formula; space group; lab value; theory; result
Ba₄ZrO₆; R-3c; -; r2SCAN meta-GGA; "modulus of rigidity (G) 38.9 GPa; Young modulus 101 GPa; Poisson's ratio 0.30; ρ 6.05 g/cm3; bulk modulus −V(∂P/∂V) 82.6 GPa; elastic anisotropy (universal index) 0.37"
CsCl-type RhBe; -; -; r2SCAN meta-GGA; "modulus of rigidity (G) 113 GPa; Young modulus 291 GPa"
ScZr₂Te₄; C2/m; -; r2SCAN+rVV10; "modulus of rigidity (G) 35.4 GPa; Young modulus 88.8 GPa; Poisson's ratio 0.25; ρ 6.37 g/cm3; bulk modulus −V(∂P/∂V) 60.0 GPa; elastic anisotropy (universal index) 0.41"
Mn₂GaO₂(BO₃); Pbam; -; r2SCAN+U; "modulus of rigidity (G) 62.5 GPa; Young modulus 167 GPa"
Ba3SrNi2; C2/m; -; r2SCAN+rVV10; "modulus of rigidity (G) 7.7 GPa; Young modulus 19.1 GPa; Poisson's ratio 0.25; ρ 4.10 g/cm3; bulk modulus −V(∂P/∂V) 11.8 GPa; elastic anisotropy (universal index) 1.3"
Ta₄Co₂C; Fd-3m; -; r2SCAN meta-GGA; "modulus of rigidity (G) 126 GPa; Young modulus 324 GPa; Poisson's ratio 0.28; ρ 14.4 g/cm3; bulk modulus −V(∂P/∂V) 246 GPa; elastic anisotropy (universal index) 0.00"
Al₄Cr₂O₉; P-3c1; -; r2SCAN+U; "modulus of rigidity (G) 153 GPa; Young modulus 380 GPa"
NbSeSCl₂; P-1; -; r2SCAN+rVV10; "modulus of rigidity (G) 17 GPa; Young modulus 43 GPa"
Pd4Au3Zn; I4/mmm; -; r2SCAN meta-GGA; "modulus of rigidity (G) 25 GPa; Young modulus 71 GPa"
ZrBeSi; P6₃/mmc; -; r2SCAN meta-GGA; "modulus of rigidity (G) 123 GPa; Young modulus 287 GPa"
gold dioxide (AuO₂); P4₂/mnm; -; r2SCAN+rVV10; "modulus of rigidity (G) 54 GPa; Young modulus 149 GPa"
V₃Ir₅; Amm2; -; r2SCAN meta-GGA; "modulus of rigidity (G) 169 GPa; Young modulus 429 GPa; Poisson's ratio 0.27; ρ 16.8 g/cm3; bulk modulus −V(∂P/∂V) 312 GPa; elastic anisotropy (universal index) 0.15"
CaMg₅Rh₂; Immm; -; r2SCAN meta-GGA; "modulus of rigidity (G) 22.9 GPa; Young modulus 59.6 GPa; Poisson's ratio 0.30; ρ 3.60 g/cm3; bulk modulus −V(∂P/∂V) 49.4 GPa; elastic anisotropy (universal index) 1.5"
tetragonal sodium tetrathiophosphate; P-42₁c; -; r2SCAN+rVV10; "modulus of rigidity (G) 10 GPa; Young modulus 26 GPa"
Mg₈AgIn₂; P4/mmm; -; r2SCAN meta-GGA; "modulus of rigidity (G) 23.2 GPa; Young modulus 59.3 GPa; Poisson's ratio 0.28; ρ 3.59 g/cm3; bulk modulus −V(∂P/∂V) 45.2 GPa; elastic anisotropy (universal index) 0.34"
Tm₂Cr₂C₃; C2/m; -; r2SCAN meta-GGA; "modulus of rigidity (G) 85.2 GPa; Young modulus 218 GPa; Poisson's ratio 0.28; ρ 8.75 g/cm3; bulk modulus −V(∂P/∂V) 163 GPa; elastic anisotropy (universal index) 0.51"
W₅Re₃; P-4m2; -; r2SCAN meta-GGA; "modulus of rigidity (G) 151 GPa; Young modulus 396 GPa"
HfTaC₂; R-3m; HfTaC2 (alloy, Fm-3m): Young's modulus = 549 GPa (95.7% dense); r2SCAN meta-GGA; "modulus of rigidity (G) 220 GPa; Young modulus 529 GPa"
Bi₄CuRh₄SnIr₃Te₃Se₈; R3; -; r2SCAN+rVV10; "modulus of rigidity (G) 65 GPa; Young modulus 164 GPa"
Y₂Mo₃Si₄; P2₁/c; -; r2SCAN meta-GGA; "modulus of rigidity (G) 105 GPa; Young modulus 260 GPa; Poisson's ratio 0.24; ρ 6.36 g/cm3; bulk modulus −V(∂P/∂V) 164 GPa; elastic anisotropy (universal index) 0.08"
HfTaNi₆; P-6m2; -; r2SCAN meta-GGA; "modulus of rigidity (G) 93.6 GPa; Young modulus 246 GPa; Poisson's ratio 0.32; ρ 12 g/cm3; bulk modulus −V(∂P/∂V) 223 GPa; elastic anisotropy (universal index) 0.35"
Sn₃As₂Se₆; P-3; -; r2SCAN+rVV10; "modulus of rigidity (G) 11.1 GPa; Young modulus 30.3 GPa; Poisson's ratio 0.36; ρ 5.32 g/cm3; bulk modulus −V(∂P/∂V) 35.4 GPa; elastic anisotropy (universal index) 3.7"
Ba₂Ga₃Al₄Sn; P-4m2; -; r2SCAN meta-GGA; "modulus of rigidity (G) 37.2 GPa; Young modulus 90.5 GPa; Poisson's ratio 0.22; ρ 4.96 g/cm3; bulk modulus −V(∂P/∂V) 53.4 GPa; elastic anisotropy (universal index) 0.67"
ordered Cs₂TeSe₁.₅S₀.₅; Pm; -; r2SCAN+rVV10; "modulus of rigidity (G) 10 GPa; Young modulus 25 GPa"